tetragonal AcPt2Si2 [P4/nmm]; r2SCAN; formation energy: -1.1 eV atom⁻¹
huntite-type NdFe3(BO3)4; r²SCAN+U; formation energy: -2.5 eV atom⁻¹
cubic Y3AlN [Pm-3m]; r2SCAN; formation energy: -1.1 eV atom⁻¹
anticotunnite Cs2Se; r2SCAN; formation energy: -1.3 eV atom⁻¹
cubic LiZnP [F-43m]; PBE; formation energy: -0.6 eV atom⁻¹
SrLu2Ga2O7 [I4/mmm]; r2SCAN; formation energy: -2.9 eV atom⁻¹
monoclinic Rb2Na4Zn2O5 [C2/m]; r2SCAN; formation energy: -1.4 eV atom⁻¹
rhombohedral LuAgS2 [R-3m]; HSEsol; formation energy: -1.5 eV atom⁻¹
rhombohedral Y2CBr2 [R-3m]; HSE06+D3; formation energy: -1.5 eV atom⁻¹
Ti2RuOs [Fm-3m]; MACE-MPA-0 (machine-learned potential); formation energy: -0.7 eV atom⁻¹
tetragonal TiAg [P4/nmm]; rev-vdW-DF2; formation energy: 0.0 eV atom⁻¹ [experimental value: formation enthalpy = -3.199 kJ/mol, or -0.01658 eV/atom (powder, direct synthesis calorimetry)]
tetragonal LaVBN [P4/nmm]; r2SCAN (remark: doubtful); formation energy: -0.9 eV atom⁻¹
triclinic K2Ni3O6(O2) [P-1]; r²SCAN+U; formation energy: -1.0 eV atom⁻¹
L12 LaPd3 [Pm-3m]; r2SCAN; formation energy: -0.8 eV atom⁻¹
monoclinic Na2TaSbO6 [P2_1/c]; r2SCAN; formation energy: -2.3 eV atom⁻¹
CuGaSi2As4 [I-42m]; HSE06; formation energy: -0.2 eV atom⁻¹
trigonal ordered Al0.5In0.5GaO3 [P-3m1]; PBEsol; formation energy: -2.1 eV atom⁻¹
orthorhombic CsHf2Se6 [Immm]; r²SCAN+rVV10; formation energy: -1.3 eV atom⁻¹
tetragonal PrMg3Zn4 [P4/mmm]; r2SCAN; formation energy: -0.2 eV atom⁻¹
orthorhombic U3Cu4Ge4 [Immm]; r2SCAN; formation energy: -0.4 eV atom⁻¹
rhombohedral Ti2CN [R-3m]; r2SCAN; formation energy: -1.5 eV atom⁻¹
tetragonal ordered In0.2Ga0.8N [I-4]; r2SCAN; formation energy: -0.5 eV atom⁻¹
tetragonal LiIrPtIn4 [P4/mmm]; r2SCAN; formation energy: -0.5 eV atom⁻¹
monoclinic ordered Sc0.25Al0.75N [Pm]; r2SCAN; formation energy: -1.6 eV atom⁻¹
rhombohedral La2CCl [R-3m]; r2SCAN; formation energy: -1.3 eV atom⁻¹
orthorhombic Mn2SbN3 [Cmc2_1]; r2SCAN; formation energy: -0.1 eV atom⁻¹
triclinic CsTl7(TeO3)4 [P1]; r²SCAN+rVV10; formation energy: -1.1 eV atom⁻¹
trigonal Ta2N [P-3m1]; r2SCAN; formation energy: -0.9 eV atom⁻¹ [experimental value: Ta2N (phase not stated): formation enthalpy = -270.9 kJ/mol, or -0.9359 eV/atom (298 K)]
trigonal Fe4Co5Ge3 [P3m1]; r2SCAN; formation energy: -0.2 eV atom⁻¹
monoclinic CoRhSi2 [P2_1]; r2SCAN; formation energy: -0.6 eV atom⁻¹
orthorhombic EuMgPd [Pnma]; r2SCAN; formation energy: -0.6 eV atom⁻¹
rhombohedral InBPSb [R3m]; PBE+rVV10L; formation energy: 0.1 eV atom⁻¹